DFT results

Task: estimate the r2SCAN+rVV10 result for Cs2BeS2 (space group P2_1/c).
Answer: E_form -1.37 eV atom⁻¹

Task: estimate the r2SCAN+rVV10 result for C8H7N3O4 (space group P-1).
Answer: volume 9.2 A^3/atom
As measured, it has a volume of 9.81 Å³/atom (296 K, diffraction).

Task: estimate the r2SCAN+rVV10 with HSE06 band edges result for a body-centered tetragonal In(110) contact to cubic ZnS(110), lattice match 2 (remark: this method failed a lab check: a barrier's change between two metals on one substrate).
Answer: electron barrier height 1.57 eV and hole barrier height 1.83 eV
As measured, In on ZnS has a Schottky barrier for electrons of 1.5 eV (vacuum-cleaved, photoresponse).

Task: estimate the hybrid DFT (HSE06) result for O vacancy in Sm2O2(CN2) (space group P-3m1) (remark: further charges may be stable; 4f levels left out).
Answer: ε(-/2-) − E_v 4.80 eV and E_c − ε(-/2-) 0.25 eV

Q: What does DFT (r2SCAN) give for pyrochlore silver antimonate?
A: The bulk/shear modulus ratio is 2.00, the longitudinal wave velocity is 6.05 km/s, the shear-wave speed c_s is 3.32 km/s, the average elastic wave velocity v_m is 3.70 km/s, the Debye temp. is 461 K and the κ_ph,min is 1.2 W/(m K).

Q: What does DFT (r2SCAN) give for the (100) CaTiN2 surface (space group Pmmn) (top layer CaTiN2, then CaTiN2, from the bulk band edges)?
A: The surface ionization potential is 3.73 eV.

Q: What does DFT (PBEsol) give for Ba2SeH2 (space group Fmmm)?
A: The average electronic part of the relative permittivity is 5.447 and the direction-averaged n(0) is 2.334.

Task: estimate the DFT (r2SCAN) result for AgSb3S6 (space group P2_1/m).
Answer: number of 4d electrons per silver atom in filled states 9.7, E_F-referenced center of mass of the occupied Ag 4d partial DOS -3.55 eV, number of 5s electrons per antimony atom in filled states 1.8, E_F-referenced center of mass of the occupied Sb 5s partial DOS -8.92 eV, number of 5p electrons per antimony atom in filled states 2.4 and number of 3p electrons per sulfur atom in filled states 4.6

Q: What does DFT (r2SCAN) give for NaKTe (space group F-43m) (remark: doubtful)?
A: The directionally averaged hole effective mass (harmonic mean) is 3.224 mₑ.

Task: estimate the r2SCAN+rVV10 result for P42/mnm MoO2(101) on C2/m NbSb2(20-1).
Answer: work per unit area to separate the interface into two free surfaces 1.18 J m-2 and minimum distance across the interface d_min 2.04 angstrom

Q: What does DFT (r2SCAN) give for LaPdAu3 (space group P2_1/m)?
A: The volume is 20.8 A^3/atom.

Q: What does DFT (r2SCAN) give for Fe3Al2Si3 (space group P-1)?
A: The Fröhlich effective mass for holes is 0.65 mₑ and the Fröhlich effective mass for electrons is 3.0 mₑ.

Q: What does DFT (r2SCAN) give for weberite-type Ag2Te2O7?
A: The crystallographic density D_x is 6.84 g cm⁻³.

Q: What does hybrid DFT (HSE06) give for magnesium oxide (space group Fm-3m)?
A: The theoretical E_gap is 6.56 eV.
When it is measured, the band gap is 7.8 eV (magnesia).

Q: What does DFT (r2SCAN) give for Ti4SnSiC2 (space group P-6m2)?
A: The Ti 3d contribution to N(E_F) in states per eV per Ti atom is 0.67, the Sn 5s contribution to N(E_F) in states per eV per Sn atom is 0.013, the Sn 5p contribution to N(E_F) in states per eV per Sn atom is 0.15, the Si 3p contribution to N(E_F) in states per eV per Si atom is 0.21 and the C 2p contribution to N(E_F) in states per eV per C atom is 0.041.

Q: What does r2SCAN+U give for the (01-18) HgNi4O5 surface (space group R-3m)?
A: The surface ionization potential is 5.13 eV.

Task: estimate the hybrid DFT (HSE06) result for Rb2K3RuO6 (space group C2/m).
Answer: theoretical E_gap 1.45 eV

Task: estimate the RPA, on RPBE's structures result for the (0001) surface of InHf3N2 (space group P63/mmc) (sites: 1).
Answer: E_ads(H) from the RPA -1.21 eV

Task: estimate the DFT (r2SCAN) result for Ba3TlN (space group C2/m).
Answer: net spin moment 0.00 Bohr magnetons per atom

Task: estimate the DFT (r2SCAN) result for Pr4SmN5 (space group I4).
Answer: m_e* 0.12 mₑ

Task: estimate the r2SCAN+U result for RbCr(SO4)2 (space group P-3).
Answer: average on-site force constant of Rb 32 N/m, average on-site force constant of Cr 368 N/m, average on-site force constant of S 1224 N/m and average on-site force constant of O 376 N/m

Q: What does hybrid DFT (HSE06) give for AcCuIO6 (space group C2)?
A: The largest sphere-integrated Cu moment magnitude is 0.77 Bohr magnetons.

Task: estimate the hybrid DFT (HSE06) result for the (10-11) CaFe2O(BO3)2 surface (space group R32) (top layer half a plane of CaO2, then OB, Fe, O, O, O, Fe, OB and CaO2, from the bulk band edges).
Answer: surface ionization potential 6.69 eV

Q: What does r2SCAN+U give for Fr2LiCrF6 (space group P-3m1)?
A: The net magnetization is 0.20 T.